Computed values

An I-on-S substitution (I_S) (site 2 of 3) in ordered Mg0.5Cd0.5S0.75Se0.25 (space group P3m1) (1 out of 12) was studied in DFT (LDA), where its substitution energy equals 1.96 eV. Within r2SCAN with HSE06 band edges, Er3Si5 on Si(110), with segregated Ga (remark: this method failed its lab check; 4f levels left out) is found to have an Ec − EF at the interface of 0.65 eV and an EF − Ev at the interface of 0.47 eV. Holes in K4PdP2S8 (space group P-1) was studied in HSE06 + SOC, where its thermopower at 600 K for a doping level of 1e+18 cm⁻³ equals 750 μV/K, its thermopower at 600 K for a doping level of 1e+19 cm⁻³ equals 551 μV/K, its thermopower at 600 K for a doping level of 1e+20 cm⁻³ equals 354 μV/K and its thermopower at 600 K for a doping level of 1e+21 cm⁻³ equals 162 μV/K. Within DFT-PBEsol, CsInCdBr6 (space group P312) (remark: without LO-TO splitting) is found to have a maximum zone-center phonon frequency (no LO-TO splitting) of 186 cm^-1. ordered Sr0.5Ca0.5SnTe2 (space group P2/m) was studied in r2SCAN + SOC, where its spin-orbit-induced spin splitting in the valence band equals 0.00 meV, its spin-splitting coefficient αVB equals 0.00 eV Å, its SOC-induced conduction-band spin splitting equals 0.00 meV and its spin-splitting coefficient αCB equals 0.00 eV Å. Sr3Si4 (space group Immm) was studied in DFT-r2SCAN, where its C44 equals 33.9 GPa, its C55 equals 32.0 GPa and its C66 equals 47.7 GPa. Within r2SCAN+SOC, Zr substituting for V in Nb2VMo (space group F-43m) (1 in 8) is found to have a substitution energy of 0.56 eV. 189Os Mössbauer spectroscopy of Ba3ZnOs2O9 (space group P63/mmc) was studied in DFT-r2SCAN, where its Os isomer shift relative to a ¹⁸⁹Ir source equals -0.15 mm/s. Within DFT-PBEsol, BaHfSb2O8 (space group C2/m) is found to have a conduction-band effective mass of 0.45 m_0. Measurements on AgInTe2 (I-42d) find a smallest direct gap of 1.12 eV (300 K, absorption). Measurements on AgInTe2 (chalcopyrite, I-42d) find a band gap of 0.95 eV (thermal gap at 0 K). silver indium ditelluride (AgInTe2) (space group Pna21) was studied in r2SCAN+rVV10, where its computed minimum direct energy gap equals 0.65 eV and its computed band gap with SOC equals 0.45 eV. Experiment gives GaAs (F-43m) a volume of 22.59 Å³/atom (diffraction). wurtzite gallium(III) arsenide (space group P63mc) was studied in DFT-r2SCAN, where its volume per atom equals 22.8 Å3/atom. Within r2SCAN+U, La3VO6 (space group Cmc21) is found to have a Curie transition temperature of 3.3 K, a magnetic ordering temperature in the mean-field approximation of 4.5 K, a Weiss temperature of 4.5 K, an energy width of the spin-wave spectrum of 1.8 meV, a spin stiffness D of 6.2 meV Å² and an exchange constant A of 0.03 pJ/m.